Within MACE-MPA-0 (machine-learned potential), Au₅Mn [P6̄2m, no. 189] (under 9 GPa pressure) is found to have a lowest optical phonon at the zone centre (negative if imaginary) of 54.78 cm⁻¹. Within PET-OMat-S (machine-learned potential), MgPb₃Se₄ [P4/mmm, no. 123] is found to have a lowest optical phonon at the zone centre (negative if imaginary) of -93.92 cm⁻¹. FePa6Cl15 [I4/mmm] was studied in r²SCAN+U+rVV10, where its sizes of spin moments (with spin-orbit coupling, Fe) equals 1.62 μB. Within HSE06, copper on the silicon site in a-N₅₇.₁₄Si₄₂.₈₆ (avg. over sites) (remark: this method missed its lab check in oxides; a learned potential made the glass) is found to have a vertical level above valence band (charge -2 to -3) of 4.01 eV, a vertical level below conduction band (charge -2 to -3) of 0.20 eV, a vertical level above valence band (charge -3 to -2) of 2.10 eV and a vertical level below conduction band (charge -3 to -2) of 2.11 eV. Within r²SCAN+rVV10, NiLa₂Sb₂ [P6₃/mmc, no. 194] (remark: metallic, and in good metals electrons carry most of the heat) is found to have a bulk over shear modulus of 2.13, a longitudinal sound speed of 4.20 km/s, a transverse sound speed of 2.25 km/s, a mean sound speed of 2.52 km/s, a Debye temperature of 247 K and a minimum lattice thermal conductivity of 0.53 W/(m K). Within r2SCAN, Sc₃BSe₆ [Cmc2₁, no. 36] is found to have an electrons per atom (filled shells, Sc 3d) of 1.6, an electrons per atom (filled shells, B 2p) of 2.3, an electrons per atom (filled shells, Se 4p) of 4.6 and a band centre from the valence band top (filled shells, Se 4p) of -2.59 eV. Within r2SCAN, the (100) surface plane of In₄AuRh [P4/mmm, no. 123] (terminated by a half-occupied layer of AuIn₂, with RhIn₂ beneath) is found to have a surface energy of 0.93 J/m². Within HSE06, beryllium on the aluminum site in T2-Al₂MgC₂ is found to have a transition level above valence band (0/-1) of 0.02 eV and a transition level below conduction band (0/-1) of 2.47 eV. Within r2SCAN, CoNbAs [Pnma, no. 62] is found to have a magnetisation of 0.23 T and a spin polarisation at Fermi level of 6 %. The (101̄0) surface plane of Al₃PtHf₃Ge₂ [P6̄2m, no. 189] (11.7 Å thick film) was studied in PBEsol, where its density of states within about 0.2 eV of the Fermi level equals 0.556 states/eV per atom. Within r²SCAN+U, Ti₄Sc₂O₉ [Cc, no. 9] is found to have an elastic constant (C46) of 3.8 GPa. Within r²SCAN+rVV10, chalcopyrite ZnSnN2 [I-42d] is found to have a net magnetic moment of 0.00 μB per atom. YLaK₂S₄ [P2/m, no. 10] was studied in r²SCAN+rVV10, where its electron density of states mass equals 0.92 m_e, its effective density of conduction states at 300 K equals 2.2e+19 per cm³, its distance to the next conduction band equals 0.07 eV, its hole mass equals 1.1 m_e, its hole density of states mass equals 1.6 m_e and its effective density of valence states at 300 K equals 5e+19 per cm³. ordered K₁.₅Na₀.₅ThO₃ [C2/c, no. 15] was studied in r2SCAN, where its energy above hull equals 3 meV/atom, its cohesive energy equals 5.53 eV/atom, its density equals 5.45 g/cm³ and its formation energy with spin-orbit coupling equals -2.817 eV/atom. Within r2SCAN, the (010) surface plane of Ni₄FeY [Cmmm, no. 65] (Ni-terminated, with 2 Ni beneath and, on the other side, YFe-terminated, with Ni beneath) is found to have a mean surface energy of 2.09 J/m² and a mean tensile surface stress averaged over directions of 1.1 N/m. KPb2MnBr8 [P2/m] was studied in r²SCAN+U+rVV10, where its sizes of spin moments (with spin-orbit coupling, Mn) equals 4.34 μB. Cu3Sn [P63/mmc] (-2.4% biaxial strain in the (11-20) plane) was studied in PET-MAD-S 1.6 (machine-learned potential), where its volume equals 13.8 Å³ per atom. Experiment gives unstrained Cu3Sn (Cmcm) a volume of 14.29 Å³/atom (293 K, diffraction). CdPd₅ [P4/mmm, no. 123] was studied in optB88-vdW, where its volume equals 16.0 Å³ per atom. ordered Ga₀.₂₅Al₀.₇₅As [Pm, no. 6] was studied in PBEsol, where its bulk modulus equals 72 GPa. Within r²SCAN with HSE06 band edges, a scandium-on-potassium antisite defect in ScKO₂ [R3̄m, no. 166] is found to have a zero phonon line (hole capture at charge +1) of 4.22 eV, a relaxation energy (hole capture at charge +1) of 1.52 eV, a mean phonon energy (hole capture at charge +1) of 47 meV, a lower bound on the Huang Rhys factor (hole capture at charge +1) of 32.1, a classical barrier to nonradiative capture (hole capture at charge +1) of 1.20 eV and an emission peak if radiative (hole capture at charge +1) of 2.70 eV. Within r2SCAN, Pd₄Mn [I4/m, no. 87] is found to have a volume of 14.9 Å³ per atom. Within r2SCAN, SnMn₆CrN₂ [P4/mmm, no. 123] is found to have a resistivity times mean free path along worst axis of 24.9 ×10⁻¹⁶ Ω m² and a spin polarisation of current of 26 %. Within r2SCAN, the (010) surface plane of PdLa [Cmcm, no. 63] (La-terminated, with Pd beneath) is found to have a surface energy of 0.76 J/m². LiBaPb11 [C2/m] was studied in r²SCAN+rVV10, where its bulk modulus equals 42 GPa.